| Crystal | Space group | Case | Functional | Remark | Result | experiment |
|---|---|---|---|---|---|---|
| Ge1 S1 U1 | P4/nmm | - | r2SCAN meta-GGA | - | site magnetic moment (max.) 2.21 Bohr magnetons; saturation magnetic polarisation Js 0.00 T; unsigned degree of spin polarisation at EF 0.0 %; magnetic energy difference ΔE = E_other − EFM (lowest-energy other order) -12 meV per magnetic atom | ordered moment = 1.26 μB (for U, 4 K, neutron powder diffraction) |
| Au1 In1 Tm1 | P-62m | - | r2SCAN meta-GGA | - | volumetric mass density 12.11 g/cc; formation energy with respect to competing phases -62 meV per atom; DOS(EF) 0.31 per eV per atom | - |
| rock-salt muriate of potash | Fm-3m | - | GGA-PBEsol | - | shear modulus (VRH average) 10.00 GPa; Young's modulus (Voigt–Reuss–Hill average) 25.45 GPa; second-order elastic constant C11 43.66 GPa; second-order elastic constant C12 6.14 GPa; second-order elastic constant C44 6.38 GPa; Hill-averaged Poisson ratio 0.273 | shear modulus = 10 GPa, Young's modulus = 24.25 GPa (NaCl structure, polycrystal, 298 K, Voigt-Reuss-Hill average of single-crystal constants, from single-crystal elastic constants), C11 = 39.8 GPa (rock-salt, single crystal, 293 K), C12 = 7 GPa (single crystal, ultrasonic), C44 = 6.25 GPa (single crystal, 293 K, ultrasonic), Poisson's ratio = 0.27 (sylvite, isotropic polycrystal average) |
| Ba2 K2 O10 Ta3 | I4/mmm | - | r2SCAN meta-GGA | - | volumetric mass density 7.31 g/cc; atomization energy per atom 6.42 eV/atom; DOS(EF) 0.23 per eV per atom | - |
| LiMnCrF6 | P-421m | - | r²SCAN+U | - | site magnetic moment (max.) 4.16 Bohr magnetons; saturation magnetic polarisation Js 0.00 T; magnetic energy difference ΔE = E_other − EFM (lowest-energy other order) -7 meV per magnetic atom | LiMnCrF6 (phase not stated): saturation moment per atom = 0.456 μB (4.2 K) |
| Cs1 F6 Hf1 Li1 | P312 | - | r2SCAN meta-GGA | - | magnetic moment per atom 0.00 Bohr magnetons per atom | - |
| As1 Be1 Na1 | P4/nmm | - | HSE06 hybrid DFT | - | magnetic moment per atom 0.00 Bohr magnetons per atom | - |
| Cs2 O2 Pd1 | Immm | - | r²SCAN+rVV10 | - | volumetric mass density 6.77 g/cc; formation energy with respect to competing phases 10 meV per atom; atomization energy per atom 3.47 eV/atom | - |
| In1 N2 Ti1 | P4/nmm | (2,2) superlattice | GGA-PBEsol | - | enthalpy of formation -0.71 eV/atom | - |
| Sr3Pb5TeBr14 | Imm2 | - | HSE06+D3 | - | enthalpy of formation -1.46 eV/atom | - |
| lead copper vanadate hydroxide | Pnma | - | a study of an altermagnet's splitting in HSE06 (with r²SCAN's k-mesh correction) | from a coarse k-mesh | mean AM spin splitting at the HSE06 level 0.013 eV | - |
| H2 P1 Rb2 | Cm | - | r2SCAN meta-GGA | - | volumetric mass density 2.51 g/cc; atomization energy per atom 2.26 eV/atom | - |
| Bi5 Hg2 Li5 | P4mm | wavelength: 633, thickness: 10 | GGA-PBE | - | C* (CIE L*C*h) 4; fraction of incident solar radiation absorbed by a flat surface 24 %; light transmittance τv of a layer of thickness 10 nm under daylight illumination 38 %; photon-energy span of the hyperbolic band 0.00 eV; ΔR between polarizations at 633 nm 48 points | - |
| Li2NbReAl2 | P4/nmm | no spin | r2SCAN meta-GGA | - | volumetric mass density 5.66 g/cc; atomization energy per atom 4.30 eV/atom; DOS(EF) 0.44 per eV per atom | - |
| Fe3 Ni1 O6 | Cm | - | r²SCAN+U | - | theoretical minimum vertical gap between the valence and conduction bands 0.86 eV | - |
| Hf3 Ir3 Ta2 | P6_3/mcm | - | GGA-PBE | - | volumetric mass density 16.65 g/cc; formation energy with respect to competing phases 7 meV per atom; atomization energy per atom 7.92 eV/atom; DOS(EF) 0.88 per eV per atom | - |
| K2 Pt1 S2 | Immm | - | r²SCAN+rVV10 | or more | highest hole effective mass in any crystal direction 50 m0 | - |
| rock-salt lanthanum monoantimonide | Fm-3m | - | SCAN | doubtful | near-Fermi-level density of states (DOS, window half-width ≈ 0.2 eV) 0.091 states/eV per atom | - |
| orthorhombic perovskite CsEuBr3 | Pnma | - | GGA-PBE | - | volume per atom 41.5 Å³/atom | volume = 40.32 Å³/atom (299 K, diffraction) |
| Br1 Rh1 Te1 | P3m1 | - | GGA-PBE | - | volumetric mass density 5.83 g/cc; formation energy with respect to competing phases 8 meV per atom; atomization energy per atom 3.61 eV/atom | - |
| Fe1 Si1 W1 | Pnma | - | r2SCAN meta-GGA | - | magnetic moment per atom 0.00 Bohr magnetons per atom | - |
| Ac2 Ba1 Te4 | I-42d | - | r²SCAN+rVV10 | without LO-TO splitting | highest optical phonon frequency at Γ 125 cm⁻¹ | - |
| ZrNbP | P-62m | - | r2SCAN meta-GGA | - | volume per atom 17.1 Å³/atom | ZrNbP (Pnma): volume = 17.08 Å³/atom (diffraction) |
| Al1 Ga1 P2 | P3m1 | under biaxial strain of +1% in the (0001) plane | PET-OMat-S+D3(BJ) (machine-learned potential) | - | energy relative to the unstrained structure 2.427 meV per atom; average in-plane normal stress (+ tensile, − compressive) 1.882 GPa | - |
| Pd2 Si2 Zr1 | I4/mmm | - | r2SCAN meta-GGA | - | volumetric mass density 7.57 g/cc; formation energy with respect to competing phases 15 meV per atom; atomization energy per atom 5.46 eV/atom; DOS(EF) 0.46 per eV per atom | - |
| Cu1 Sb1 Yb1 | P6_3/mmc | spin-paired calculation | r2SCAN meta-GGA | - | compression modulus 63 GPa | - |
| Br1 Cl5 K2 | C2/m | - | r²SCAN+rVV10 | - | volume per atom 28.6 Å³/atom | - |
| V5W7Os4 | P2 | - | GGA-PBE | - | volumetric mass density 16.00 g/cc; formation energy with respect to competing phases 6 meV per atom; atomization energy per atom 7.61 eV/atom; DOS(EF) 0.82 per eV per atom | - |
| TcOsAl2 | P4/mmm | pair: Os Tc | PET-MAD, in a cluster expansion on structures that the potential relaxed and DFT didn't | or higher, for two elements that lie mostly apart | onset temperature of the fully disordered phase (ML-potential cluster expansion) 4000 K | - |
| Al1 La1 Si1 | I4_1md | under biaxial strain of +2% in the (001) plane | PET-OMat-S (machine-learned potential) | - | frequency of the lowest Γ-point optical mode (negative values denote imaginary frequencies) 89.82 cm⁻¹ | - |
| B1 manganous oxide | - | u: 6.8, double counting: following, kelvin: 600 | PBEsol+DMFT at 600 K with U = 6.8 eV, paramagnetic | - | paramagnetic DMFT band gap 3.0 eV; largest dynamically screened local magnetic moment along a single axis in the paramagnetic phase (DMFT) 4.8 Bohr magnetons; maximum instantaneous local moment along a single axis (DMFT) 4.86 Bohr magnetons | MnO (Fm-3m): band gap = 4.1 eV (powder, O K-edge x-ray emission and absorption) |
| As1 Ga1 In1 Sb1 | R3m | - | GGA-PBE | - | lattice constant a 4.379 Å; unit-cell parameter c 21.45 Å; volumetric mass density 5.331 g/cc; mean NN distance 2.591 Å; shortest interatomic distance d_min 2.500 Å | - |